DFT results

r2SCAN predicts that Zn2CrN3 (space group Cmc21, No. 36) has a vibrational entropy (50 K) of 6.6 J/(mol K), a vibrational entropy (100 K) of 28.2 J/(mol K), a vibrational entropy (200 K) of 75.0 J/(mol K), a vibrational entropy (298 K) of 115.2 J/(mol K), a vibrational entropy (600 K) of 204.0 J/(mol K) and a vibrational entropy (1000 K) of 276.6 J/(mol K).
r²SCAN+rVV10 gives BaAgScTe3 (space group Cmcm, No. 63) a vibrational entropy (50 K) of 51.6 J/(mol K), a vibrational entropy (100 K) of 123.0 J/(mol K), a vibrational entropy (200 K) of 216.0 J/(mol K), a vibrational entropy (298 K) of 273.6 J/(mol K), a vibrational entropy (600 K) of 377.4 J/(mol K) and a vibrational entropy (1000 K) of 453.6 J/(mol K).
PBEsol gives HgMgS2 (space group P3m1, No. 156) an entropy at 298.15 K of 140.24 J/(mol K).
r2SCAN predicts that Hf2ZrFe4Si4 (space group Immm, No. 71) has an energy above hull of 27 meV/atom, a cohesive energy of 5.67 eV/atom, a states at Fermi level of 0.44 per eV per atom, an unenhanced Sommerfeld coefficient of 11.3 mJ/(mol K²), a density of 8.13 g/cm³ and a formation energy with spin-orbit coupling of -0.604 eV/atom.
r2SCAN predicts that MgRh2Si (space group Fm-3m, No. 225) has an energy above hull of 0.0 meV/atom, a cohesive energy of 5.11 eV/atom, a states at Fermi level of 0.24 per eV per atom, an unenhanced Sommerfeld coefficient of 2.24 mJ/(mol K²) and a density of 8.14 g/cm³.
r2SCAN gives amorphous Zr5WN4 (remark: a learned potential made the glass; some cells are partly ordered) a states at Fermi level of 0.42 per eV per atom and a bare Sommerfeld coefficient of 1.18 ×10⁻⁴ k_B/K per atom.
PBEsol predicts that ZrSeTe (space group F-43m, No. 216) has a lowest optical phonon at the zone centre (negative if imaginary) of 57.39 cm⁻¹, a mean linear thermal expansion coefficient at 300 K of 13.12 10⁻⁶/K, a mean Grüneisen parameter at 300 K of 0.946, a heat capacity at constant pressure at 300 K of 72.87 J/(mol K) and an entropy at 298.15 K of 118.95 J/(mol K).
r2SCAN predicts that xenotime YPO4 (space group I41/amd) has a vibrational entropy (50 K) of 3.6 J/(mol K), a vibrational entropy (100 K) of 19.2 J/(mol K), a vibrational entropy (200 K) of 58.2 J/(mol K), a vibrational entropy (298 K) of 93.0 J/(mol K), a vibrational entropy (600 K) of 174.0 J/(mol K) and a vibrational entropy (1000 K) of 243.6 J/(mol K). Experiment gives YPO4 (I41/amd) a standard entropy of 93.84 J/(mol K) (298.15 K, experimental value quoted from Gavrichev et al. 2010).
r2SCAN gives Sc4PdTe (space group Pnma, No. 62) an energy above hull of 18 meV/atom, a cohesive energy of 4.52 eV/atom, a states at Fermi level of 0.76 per eV per atom, an unenhanced Sommerfeld coefficient of 10.80 mJ/(mol K²), a density of 5.23 g/cm³ and a formation energy with spin-orbit coupling of -0.771 eV/atom.
r²SCAN, harmonic gives Gd3AlO (space group Pm-3m, No. 221) a ratio of the lowest phonon gap's upper edge to its lower (1 if there is no gap) by r2SCAN of 1.74, a zero-point energy by r2SCAN of 32.3 meV per atom and a vibrational entropy at 298 K by r2SCAN of 178.0 J/(mol K).
r²SCAN+U predicts that Ba2CeFeO6 (space group Fm-3m, No. 225) has an energy above hull of 33 meV/atom, a states at Fermi level of 0.22 per eV per atom, an unenhanced Sommerfeld coefficient of 5.1 mJ/(mol K²) and a density of 6.44 g/cm³.
PBEsol+DMFT predicts that NbVWSi6 (space group Fmm2, No. 42) has an electronic heat capacity coefficient γ of 7.569 mJ/(mol K²).
r2SCAN predicts that HoPdGe (space group Pmmn) has an energy above hull of 0.0 meV/atom, a states at Fermi level of 0.30 per eV per atom, an unenhanced Sommerfeld coefficient of 2.16 mJ/(mol K²) and a density of 9.98 g/cm³.
r2SCAN predicts that V2W3Cr4 (space group P-3m1, No. 164) has an energy above hull of 119 meV/atom, a cohesive energy of 5.18 eV/atom, a states at Fermi level of 0.48 per eV per atom, an unenhanced Sommerfeld coefficient of 10.17 mJ/(mol K²), a density of 11.78 g/cm³ and a formation energy with spin-orbit coupling of 0.076 eV/atom.
r2SCAN predicts that Zr8O3N (space group C2/m, No. 12) has an energy above hull of 56 meV/atom, a cohesive energy of 6.68 eV/atom, a states at Fermi level of 0.27 per eV per atom, an unenhanced Sommerfeld coefficient of 7.7 mJ/(mol K²) and a density of 6.77 g/cm³.
r2SCAN gives Nb4VS8 (space group P63/mmc, No. 194) a vibrational entropy (50 K) of 13 J/(mol K), a vibrational entropy (100 K) of 62 J/(mol K), a vibrational entropy (200 K) of 187 J/(mol K), a vibrational entropy (298 K) of 290 J/(mol K), a vibrational entropy (600 K) of 499 J/(mol K) and a vibrational entropy (1000 K) of 662 J/(mol K).
PBEsol+DMFT gives TiPdNi2Ge2 (space group P4mm, No. 99) an electronic heat capacity coefficient γ of 21.108 mJ/(mol K²).
r2SCAN predicts that Ba2In5Ga3 (space group P-4m2, No. 115) has an energy above hull of 20 meV/atom, a cohesive energy of 2.95 eV/atom, a states at Fermi level of 0.22 per eV per atom, an unenhanced Sommerfeld coefficient of 5.1 mJ/(mol K²) and a density of 6.47 g/cm³.
PBEsol gives NbRhSb (space group F-43m, No. 216) (remark: doubtful: the smearing may have much effect on the result) a heat capacity at constant pressure at 300 K of 75.15 J/(mol K) and an entropy at 298.15 K of 115.11 J/(mol K).
r2SCAN predicts that Mg3Ag4Al2 (space group C2/m, No. 12) has an energy above hull of 32 meV/atom, a cohesive energy of 2.78 eV/atom, a states at Fermi level of 0.22 per eV per atom, an unenhanced Sommerfeld coefficient of 4.68 mJ/(mol K²) and a density of 5.76 g/cm³.
r2SCAN gives Y3Ni2Rh7 (space group R-3m) an energy above hull of 1 meV/atom, a cohesive energy of 5.56 eV/atom, a states at Fermi level of 0.75 per eV per atom, an unenhanced Sommerfeld coefficient of 21.2 mJ/(mol K²) and a density of 9.28 g/cm³.
PET-OMAD-S (machine-learned potential) predicts that Al2PAs (space group P21/m, No. 11) has a lowest optical phonon at the zone centre (negative if imaginary) of 51.09 cm⁻¹, a mean linear thermal expansion coefficient at 300 K of 3.483 10⁻⁶/K, a mean Grüneisen parameter at 300 K of 0.434, a heat capacity at constant pressure at 300 K of 86.92 J/(mol K) and an entropy at 298.15 K of 102.84 J/(mol K).
PBEsol+DMFT gives Co2AgAl4 (space group R3m, No. 160) an electronic heat capacity coefficient γ of 22.988 mJ/(mol K²).
PBEsol+DMFT gives Zn2Fe3Ge (space group R-3m, No. 166) an electronic heat capacity coefficient γ of 101.40 mJ/(mol K²).
r2SCAN predicts that VFeRhGa (space group F-43m, No. 216) has an energy above hull of 51 meV/atom, a cohesive energy of 4.79 eV/atom, a states at Fermi level of 0.37 per eV per atom, an unenhanced Sommerfeld coefficient of 3.44 mJ/(mol K²) and a density of 8.95 g/cm³.
r2SCAN gives tri-α-PbO2-type zinc tantalate (ZnTa2O6) a vibrational entropy (50 K) of 14.4 J/(mol K), a vibrational entropy (100 K) of 47.7 J/(mol K), a vibrational entropy (200 K) of 118.8 J/(mol K), a vibrational entropy (298 K) of 180.0 J/(mol K), a vibrational entropy (600 K) of 314.1 J/(mol K) and a vibrational entropy (1000 K) of 423.0 J/(mol K).
r2SCAN gives RuAuZn (space group P4/nmm, No. 129) an energy above hull of 43 meV/atom, a cohesive energy of 3.84 eV/atom, a states at Fermi level of 0.44 per eV per atom, an unenhanced Sommerfeld coefficient of 3.12 mJ/(mol K²), a density of 13.48 g/cm³ and a formation energy with spin-orbit coupling of -0.113 eV/atom.
r2SCAN gives amorphous Mo62B28Si10 (remark: a learned potential made the glass) a states at Fermi level of 0.51 per eV per atom and a bare Sommerfeld coefficient of 1.4 ×10⁻⁴ k_B/K per atom.
r2SCAN gives YSc2Mg3 (space group P4/mmm, No. 123) an energy above hull of 10 meV/atom, a cohesive energy of 2.94 eV/atom, a states at Fermi level of 1.01 per eV per atom, an unenhanced Sommerfeld coefficient of 14.22 mJ/(mol K²) and a density of 2.81 g/cm³.
PBEsol+DMFT gives Pd2PtAgO6 (space group Cmmm, No. 65) an electronic heat capacity coefficient γ of 13.20 mJ/(mol K²).
r2SCAN predicts that Na6PbO5 (space group I4mm) has a vibrational entropy (50 K) of 18 J/(mol K), a vibrational entropy (100 K) of 76 J/(mol K), a vibrational entropy (200 K) of 199 J/(mol K), a vibrational entropy (298 K) of 296 J/(mol K), a vibrational entropy (600 K) of 490 J/(mol K) and a vibrational entropy (1000 K) of 638 J/(mol K).
r2SCAN gives NpMnCoP2 (space group I-4m2, No. 119) an energy above hull of 134 meV/atom, a cohesive energy of 4.66 eV/atom, a states at Fermi level of 0.50 per eV per atom, an unenhanced Sommerfeld coefficient of 5.95 mJ/(mol K²), a density of 9.35 g/cm³ and a formation energy with spin-orbit coupling of -0.819 eV/atom.